crystal  symmetry  system  functional  result  observed
SnMg₃SeTe₃  #160  -  HISS  calculated min. direct gap 1.769 eV  -
CuLaS₂  #156  [0001], [11̄00] shear strain component = +0.75%  r2SCAN  calculated min. direct gap 2.184 eV  -
TiAu₂Se₃  #44  -  PBE0+SOC  calculated min. direct gap 1.649 eV  -
chalcopyrite silver indium telluride  -  biaxially strained by -0.8% in the (100) plane  M11  calculated min. direct gap 5.050 eV  unstrained AgInTe2 (I-42d): smallest direct gap = 1.12 eV (300 K, absorption)
strontium nitride hydride  #164  -  evGW0@PBEsol  calculated min. direct gap 2.716 eV  -
K3TaSeTe3  R3m  -  DSH  calculated min. direct gap 2.710 eV  -
IrScLiSb  #216  -  HSE06  calculated min. direct gap 1.542 eV  -
Mg2STe  R3m  +4.5% biaxial strain in the (0001) plane, other dimensions held  LAK  calculated min. direct gap 2.173 eV  -
rock-salt lead selenide  #225  [110], [001] shear strain component = +2.25%  LC-ωPBE  calculated min. direct gap 4.264 eV  unstrained PbSe (rocksalt, Fm-3m): smallest direct gap = 0.29 eV (300 K, direct)
AlPbO3  P-31m  +1% uniaxial strain along [11-20]  HSE06  calculated min. direct gap 1.399 eV; ΔE vs. the undeformed cell 0.820 meV/atom; uniaxial stress (+ tensile, − compressive) 1.792 GPa  -
ordered PtI₀.₅Br₁.₅  #1  -3% (001) biaxial strain, out-of-plane dimension fixed  HSE06  calculated min. direct gap 2.457 eV  -
antiperovskite Sr₃NSb  -  -3% (001) biaxial strain, out-of-plane dimension fixed  HSE12s  calculated min. direct gap 0.728 eV  unstrained Sr3NSb (Pm-3m): band gap = 1.15 eV (powder, diffuse reflectance)